Simulation summary

According to r²SCAN+D3(BJ), C28H14Cl2N4 [P-1] ((001) plane strained biaxially by +2.25%, remaining dimensions unchanged) has a lowest optical phonon at the zone centre (negative if imaginary) of 41.90 cm⁻¹.

At the DFT-r2SCAN level, Na2HfCl4Br2 [I4/m] shows a lowest optical phonon at the zone centre (negative if imaginary) of -49.99 cm⁻¹, a mean electronic relative permittivity of 2.862, a long-wavelength refractive index (mean over directions) of 1.692 and a birefringence (extraordinary less ordinary index) of 0.073.

At the DFT-r2SCAN level, monoclinic Cu2SiS3 (+3.6% [010]/[100] shear strain) shows a lowest optical phonon at the zone centre (negative if imaginary) of 69.68 cm⁻¹.

At the DFT-PBEsol level, PtAgZn2 [Fm-3m] shows a lowest optical phonon at the zone centre (negative if imaginary) of 108.3 cm⁻¹.

According to SevenNet-l3i5 (machine-learned potential), RbIBr2 [R-3m] has a lowest optical phonon at the zone centre (negative if imaginary) of 42.84 cm⁻¹.

At the DFT-PBEsol level, MnFe2 [Cmcm] (biaxial ε_∥ = +2.4%, (100) plane) shows a lowest optical phonon at the zone centre (negative if imaginary) of 160.8 cm⁻¹.

According to DFT-PBEsol, ZnLiVO4 [Cmcm] (at 5 GPa) has a lowest optical phonon at the zone centre (negative if imaginary) of 101.6 cm⁻¹, a mean electronic relative permittivity of 4.470 and a long-wavelength refractive index (mean over directions) of 2.114.

At the DFT-PBEsol level, Sc3C [P63/mcm] shows a lowest optical phonon at the zone centre (negative if imaginary) of 148.0 cm⁻¹, a resistivity from phonons at 300 K (in the basal plane) of 96.69 μΩ cm, a resistivity from phonons at 300 K (along c) of 39.64 μΩ cm, an electron-phonon coupling constant λ of 0.389 and an electrons' mean free path at 300 K of 2.195 nm.

At the PET-OMat-S+D3(BJ) (machine-learned potential) level, C6N4 [P21/c] (at 1 GPa) shows a lowest optical phonon at the zone centre (negative if imaginary) of 47.24 cm⁻¹.

According to SevenNet-l3i5 (machine-learned potential), Si5CGe4 [R3m] (-1% strain applied along the [0001] axis) has a lowest optical phonon at the zone centre (negative if imaginary) of 57.55 cm⁻¹.

At the DFT-r2SCAN level, ordered AlP0.2Sb0.8 [R3m] (at a pressure of 4.5 GPa) shows a lowest optical phonon at the zone centre (negative if imaginary) of 38.94 cm⁻¹, a mean lattice thermal conductivity at 300 K of 26.69 W/(m K), a lattice thermal conductivity across the c axis at 300 K of 29.09 W/(m K) and a mean lattice thermal conductivity at 300 K with a single isotope of each element of 27.11 W/(m K).

According to DFT-PBEsol, ordered Sn0.5Si2.5N4 [I-4] has a lowest optical phonon at the zone centre (negative if imaginary) of 146.0 cm⁻¹, a mean electronic relative permittivity of 5.072, a long-wavelength refractive index (mean over directions) of 2.252 and a birefringence (extraordinary less ordinary index) of 0.002.

According to DFT-PBEsol, Mg2CdZnSe4 [Amm2] has a lowest optical phonon at the zone centre (negative if imaginary) of 36.41 cm⁻¹, a mean electronic relative permittivity of 5.997 and a long-wavelength refractive index (mean over directions) of 2.449.

According to PET-OMat-S (machine-learned potential), Ni6Ga2In [C2/m] has a lowest optical phonon at the zone centre (negative if imaginary) of -51.49 cm⁻¹.

According to DFT-r2SCAN, ordered Mg0.25Zn0.75Se [P-43m] (in the MgZn3S4 lattice) (remark: doubtful: two programs disagree under PBEsol) has a lowest optical phonon at the zone centre (negative if imaginary) of 43.45 cm⁻¹.

According to PET-MAD-S 1.6 (machine-learned potential), La2Au4Zn2GaSn [C222] (remark: doubtful: it relaxed to a cell whose proportions differ from the given one's by over 8%) has a lowest optical phonon at the zone centre (negative if imaginary) of 35.84 cm⁻¹.

According to PET-MAD-S 1.6 (machine-learned potential), ordered HgS0.75Se0.25 [I4/mmm] has a lowest optical phonon at the zone centre (negative if imaginary) of 40.04 cm⁻¹.

According to MACE-MPA-0 (machine-learned potential), TaSi2C3 [P63mc] has a lowest optical phonon at the zone centre (negative if imaginary) of 51.99 cm⁻¹.

According to DFT-PBEsol, LiGaF4 [Cmmm] has a lowest optical phonon at the zone centre (negative if imaginary) of 73.93 cm⁻¹, a mean electronic relative permittivity of 2.235, a mean lattice thermal conductivity at 300 K of 6.113 W/(m K), a mean lattice thermal conductivity at 300 K with a single isotope of each element of 6.132 W/(m K) and a long-wavelength refractive index (mean over directions) of 1.495.

According to r²SCAN+D3(BJ)-ATM, ScAlO3 [P21/m] (biaxial ε_∥ = +3%, (100) plane) has a lowest optical phonon at the zone centre (negative if imaginary) of 127.0 cm⁻¹, a mean electronic relative permittivity of 3.342 and a long-wavelength refractive index (mean over directions) of 1.828.

According to DFT-PBEsol, cubic BP (biaxial ε_∥ = -2%, (110) plane) has a lowest optical phonon at the zone centre (negative if imaginary) of 826.7 cm⁻¹, a mean lattice thermal conductivity at 300 K of 596.5 W/(m K) and a mean lattice thermal conductivity at 300 K with a single isotope of each element of 680.9 W/(m K). As measured, unstrained BP (F-43m) has a thermal conductivity of 350 W/(m K) (300 K).

At the DFT-PBEsol level, SrSe3 [P-421m] shows a lowest optical phonon at the zone centre (negative if imaginary) of 54.15 cm⁻¹.

According to PET-OMat-S (machine-learned potential), Nb2CuCS2 [P3m1] (-1% biaxial strain in the (11-20) plane) has a lowest optical phonon at the zone centre (negative if imaginary) of 84.61 cm⁻¹.

According to PET-OMat-S (machine-learned potential), Ti2TaMo3 [P4mm] has a lowest optical phonon at the zone centre (negative if imaginary) of 49.71 cm⁻¹.

According to PET-OMat-S (machine-learned potential), V2WC2 [R3m] has a lowest optical phonon at the zone centre (negative if imaginary) of 114.2 cm⁻¹.

According to MACE-MPA-0 (machine-learned potential), TaMoCN [Imm2] has a lowest optical phonon at the zone centre (negative if imaginary) of 120.8 cm⁻¹.

According to DFT-r2SCAN, SrH2PbO2BrCl [Cm] has a lowest optical phonon at the zone centre (negative if imaginary) of 51.50 cm⁻¹, a mean electronic relative permittivity of 3.530 and a long-wavelength refractive index (mean over directions) of 1.879.

According to DFT-r2SCAN, RbAgF2 [R-3m] has a lowest optical phonon at the zone centre (negative if imaginary) of 72.52 cm⁻¹, a mean electronic relative permittivity of 2.309, a long-wavelength refractive index (mean over directions) of 1.520 and a birefringence (extraordinary less ordinary index) of -0.025.

At the DFT-PBEsol level, Zr6C3N2 [C2/m] shows a lowest optical phonon at the zone centre (negative if imaginary) of 185.3 cm⁻¹, an electron-phonon coupling constant λ of 0.323 and an electrons' mean free path at 300 K of 8.813 nm.

At the PET-OMat-S (machine-learned potential) level, Ti2PtN [R-3m] (in the Ti2RhN lattice) shows a lowest optical phonon at the zone centre (negative if imaginary) of 99.79 cm⁻¹.

At the PET-OMat-S (machine-learned potential) level, L12 Mn3Ge [Pm-3m] (+2% biaxial strain in the (001) plane, other dimensions held) shows a lowest optical phonon at the zone centre (negative if imaginary) of 177.1 cm⁻¹.

At the r²SCAN+D3(BJ) level, PH4Br [P4/nmm] (+4.5% [100]/[001] shear strain) shows a lowest optical phonon at the zone centre (negative if imaginary) of 61.68 cm⁻¹.